## zircon-type LuVO$_{4}$ in I4$_{1}$/amd, at 3 gigapascals
DFT (PBEsol) results
remark: without LO-TO splitting
highest phonon wavenumber at q = 0 (without LO–TO splitting): 923 cm⁻¹
measured: LuVO4 (I41/amd) at ambient pressure: highest zone-centre phonon 899 cm⁻¹ (Raman)

## orthorhombic As$_{2}$O in Pmn2$_{1}$
r2SCAN+rVV10 results
lowest optical phonon frequency at Γ: 83 cm⁻¹
maximum phonon frequency ω$_{max}$ at Γ (with NAC): 733 cm⁻¹

## tetragonal Ta$_{3}$Al$_{5}$ in P4/mmm
PET-OMat-S (machine-learned potential) results
volume: 16.5 Å³ per atom

## rhombohedral perovskite CsGeBr$_{3}$
perturbation theory for the dielectric response (r2SCAN) results
electronic dielectric constant used for the polaron calculation: 5.07

## rhombohedral CsSnCl$_{3}$ in R3c
r2SCAN meta-GGA results
net magnetization: 0.00 μB per atom

## rhombohedral ordered K$_{0.5}$Na$_{0.5}$BO$_{2}$ in R3, element: Na
a learned potential, harmonic, on a structure that the potential relaxed and DFT didn't results
minimum optical mode frequency at Γ from a machine-learning force field (MLFF, imaginary modes negative): 70 cm⁻¹
highest zone-centre mode wavenumber from an ML force field neglecting LO/TO splitting: 1571 cm⁻¹
lowest cell-doubling zone-boundary phonon frequency (MLIP, imaginary modes shown as negative): 49 cm⁻¹
MLIP minimum phonon frequency ω$_{min}$ (negative if imaginary, otherwise 0): 0 cm⁻¹
upper limit of the phonon spectrum predicted by an ML potential: 1575 cm⁻¹
average phonon frequency from a machine-learning interatomic potential: 522 cm⁻¹

## EuGe2-type BaSi$_{2}$
r2SCAN, for the best-conducting or the mean polarisation results
remark: above a zero of ε1 at 0.93 eV that is too damped to count
energy of the lowest-lying plasmon mode for the most conducting or the mean polarization: 11.69 eV

## Ba4InNbO8 in Cmmm
r2SCAN meta-GGA results
net magnetization: 0.00 μB per atom

## orthorhombic Ce$_{2}$OsPt in Amm2
r2SCAN meta-GGA results
remark: the magnetic order is undecided
net magnetization: 0.00 μB per atom

## rocksalt MgS, at 2.5 gigapascals
r2SCAN+D3(BJ)-ATM results
volume: 16.9 Å³ per atom
measured: MgS (Fm-3m) at ambient pressure: volume 17.61 Å³/atom (diffraction)

## trigonal BaLu$_{2}$Rh$_{6}$ in P-3m1
DFT (PBE) results
calculated density: 11.03 g/cm^3
energy above the convex hull of competing phases: -5 meV atom⁻¹
cohesion energy: 5.48 eV/atom
total density of states (TDOS) at E$_{F}$: 0.70 per eV per atom

## monoclinic La$_{2}$Cd$_{9}$Bi$_{9}$ in Cm
r2SCAN meta-GGA results
net magnetization: 0.00 μB per atom

## B-Ho$_{2}$O$_{3}$
r2SCAN meta-GGA results
remark: without LO-TO splitting
highest phonon wavenumber at q = 0 (without LO–TO splitting): 630 cm⁻¹
measured: Ho2O3 (Ia-3): highest zone-centre phonon 590 cm⁻¹ (powder, Raman)

## tetragonal BaZnBi$_{2}$ in I4/mmm
r2SCAN+rVV10 results
calculated bandgap: 0.00 eV
measured: band gap 0 eV (a metal, no gap)

## delafossite AgInO2 in R-3m
HSE06 hybrid DFT results
calculated E$_{g}$^dir: 2.370 eV
measured: smallest direct gap 3.0 eV (3-layer polytype, powder, diffuse reflectance)

## orthorhombic Au$_{2}$CuPdIn$_{3}$Sn in Pmm2, m/n superlattice, m = 1, n = 1
DFT (PBE) results
formation energy from the elements: -0.21 eV/atom

## rhombohedral Na$_{3}$AlF$_{6}$ in R3
a learned potential, harmonic, on a structure that the potential relaxed and DFT didn't results
minimum optical mode frequency at Γ from a machine-learning force field (MLFF, imaginary modes negative): 107 cm⁻¹
highest zone-centre mode wavenumber from an ML force field neglecting LO/TO splitting: 591 cm⁻¹
lowest cell-doubling zone-boundary phonon frequency (MLIP, imaginary modes shown as negative): 70 cm⁻¹
MLIP minimum phonon frequency ω$_{min}$ (negative if imaginary, otherwise 0): 0 cm⁻¹
upper limit of the phonon spectrum predicted by an ML potential: 682 cm⁻¹
average phonon frequency from a machine-learning interatomic potential: 294 cm⁻¹
measured: Na3AlF6 (P21/c): highest zone-centre phonon 608 cm⁻¹ (powder, 295 K, ATR infrared)

## hexagonal Os in P6$_{3}$/mmc, under biaxial strain of +1.6% in the (0001) plane, other dimensions fixed
DFT (PBEsol) results
(ρλ)_ab: 6.627 10⁻¹⁶ Ω m²
c-axis resistivity–mean free path product: 4.397 10⁻¹⁶ Ω m²
total energy per atom referenced to zero strain: 22.22 meV atom⁻¹
mean in-plane stress (negative in compression): 14.98 GPa

## hexagonal Sr$_{2}$PtCu$_{3}$ in P6/mmm
r2SCAN meta-GGA results
calculated density: 7.01 g/cm^3
energy above the convex hull of competing phases: 63 meV atom⁻¹
cohesion energy: 3.79 eV/atom
total density of states (TDOS) at E$_{F}$: 0.38 per eV per atom

## cubic Cd$_{2}$ZnGe in F-43m
PET-OMat-S (machine-learned potential) results
softest optical mode frequency at q = 0 (negative if unstable): 29.07 cm⁻¹

## scheelite-type BaWO4 in I41/a
r2SCAN meta-GGA results
TDDFT reflectance at 58.4 nm: 7.5 %
TDDFT reflectance at 30.4 nm: 0.67 %
absorption length at 58.4 nm (TDDFT): 7.8 nm
absorption length at 30.4 nm (TDDFT): 28.2 nm

## TlPb3F9 in R-3
r2SCAN+rVV10 results
calculated density: 8.13 g/cm^3
cohesion energy: 3.91 eV/atom

## hexagonal strontium cadmium oxide SrCdO2 in No. 186
r2SCAN with independent particles and r2SCAN's gap results
high-frequency dielectric constant ε$_{∞}$ in the independent-particle approximation: 4.30
variation of the optical absorption onset with polarisation: 0.11 eV

## trigonal WSiC$_{2}$ in P3m1, at the lattice parameters of WAlC$_{2}$
WC results
D(E) averaged from about 0.2 eV below to about 0.2 eV above E$_{F}$: 0.327 states/eV per atom
⟨v$_{F}$⟩: 3.803 10⁵ m/s

## tetragonal Li$_{2}$Ca$_{4}$Si$_{2}$O$_{9}$ in I-42m
DD-r2SCANH results
calculated bandgap: 7.20 eV

## rhombohedral Ta$_{2}$V$_{3}$Ga in R-3m
r2SCAN, from the Fermi surface results
mean plasma energy ħω_p: 3.80 eV

## tetragonal Th$_{2}$GaAs in P4/mmm
r2SCAN meta-GGA results
net magnetization: 0.00 μB per atom

## cubic BaCaMgTeO$_{6}$ in F-43m, at the lattice parameters of BaSrMgTeO$_{6}$
DFT (PBEsol) results
softest optical mode frequency at q = 0 (negative if unstable): -147.9 cm⁻¹
orientationally averaged electronic relative permittivity ε$_{r}$,∞: 3.925
directionally averaged long-wavelength refractive index: 1.981
birefringence (n$_{e}$ − n$_{o}$): 0.000

## orthorhombic TlAgHfTe$_{3}$ in Cmc2$_{1}$
r2SCAN meta-GGA results
volume: 30.3 Å³ per atom

## cubic RbPaO$_{3}$ in Pm-3m
r2SCAN meta-GGA results
calculated direct band gap: 3.58 eV

## orthorhombic CsRb$_{3}$AuSb in Cmcm
HSE06 hybrid DFT results
calculated direct band gap: 0.85 eV

## A15 V$_{3}$Au in Pm-3n
PET-OMat-S (machine-learned potential) results
volume: 14.5 Å³ per atom
measured: V3Au (Pm-3m): volume 15.57 Å³/atom (diffraction)